γ-MnP$_{4}$ by HSE06 + SOC -> electrical conductivity per relaxation time σ/τ of the undoped material in its most conductive direction at 900 K 0.00030 ×10¹⁸ per Ω m s, undoped electrical conductivity normalised by relaxation time τ (second principal axis, 900 K) 0.00030 ×10¹⁸ per Ω m s, smallest eigenvalue of the σ/τ tensor at zero doping and 900 K 0.00018 ×10¹⁸ per Ω m s
ZnFrH$_{3}$ [P2$_{1}$/c] by DFT (r2SCAN) -> atomic volume 21.1 Å^3/atom
Bi$_{4}$Au$_{3}$La$_{3}$ [I-43d], n-type conduction by HSE06 + SOC -> maximum PF/τ at 300 K 14 ×10¹⁰ W/(m K² s), maximum PF/τ at 600 K 36 ×10¹⁰ W/(m K² s), maximum PF/τ at 900 K 50 ×10¹⁰ W/(m K² s)
Zr3TiF15 [C2/c] by r²SCAN+U -> Ti-site V$_{zz}$ 9.50 ×10²¹ V/m², Ti-site field-gradient asymmetry parameter 0.22, Ti NQCC (absolute value) 56.7 MHz, highest pure quadrupole resonance frequency of titanium 12.1 MHz
ZnCdTe$_{2}$ [R3m], T = 300 K by r²SCAN+rVV10 -> lattice thermal conductivity (k$_{L}$) 5.2 W/(m K), monoisotopic lattice thermal conductivity 5.3 W/(m K), lattice thermal conductivity at a grain size of 100 nm 2.9 W/(m K), lattice component of thermal diffusivity 4.0 mm²/s, isochoric heat capacity per unit volume 1.28 MJ/(m³ K), mode-heat-capacity-weighted average anharmonic linewidth as a percentage of frequency 1.6 [expt.: Cd0.5Zn0.5Te (alloy, F-43m): thermal conductivity = 2.473 W/(m K) (295 K, photopyroelectric diffusivity and effusivity)]
PdNi$_{4}$Zr [F-43m] by DFT (r2SCAN) -> μ_0M_s 0.19 T, spin polarisation at the Fermi level -59 %
Y$_{4}$Ge$_{3}$ [I-43d] by DFT (r2SCAN) -> atomic volume 24.7 Å^3/atom
BiRu$_{2}$Y$_{5}$ [I4/mcm] by DFT (r2SCAN) -> Bi NQCC (absolute value) 7.86 MHz, highest pure quadrupole resonance frequency of bismuth 1.31 MHz